Calculated properties

In experiments on Sb2SSe2 (alloy, Pnma), the band gap is 1.25 eV (nanostructure, optical absorption).
Q: What does r2SCAN+D4 give for a sheet of Sb2SSe2 (R-3m) (2L)?
A: The calculated band gap is 0.52 eV.

Task: estimate the HSE06 result for InFeB2O6 (R-3) (120-degree spiral spin configuration).
Answer: calculated band gap 3.65 eV

Q: What does HSE06 give for polylithionite-1M (KLi2AlSi4O10F2) (C2)?
A: The calculated band gap is 7.47 eV.

Measurements on unstrained SbO2 (phase not stated) find an optical gap of 2.95 eV (UV spectroscopy).
Q: What does WC give for SbO2 (antimony(III,V) oxide) (I4_1/amd) (keeping the BiO2 lattice)?
A: The calculated band gap is 0.00 eV.

Q: What does r2SCAN+rVV10 give for YIn2Bi (P4/mmm)?
A: The calculated band gap is 0.00 eV.

Q: What does HSE06 give for Na2U2O7 (SDU) (C2/m)?
A: The calculated band gap is 3.64 eV.

Q: What does HSE06 give for LiIrPbH6 (F-43m)?
A: The calculated band gap is 2.80 eV.

Experiment gives In2Ge2O7 (C2/m) a band gap of 4.43 eV.
Q: What does GAM give for thortveitite-type In2Ge2O7 (C2/m)?
A: The calculated band gap is 1.87 eV.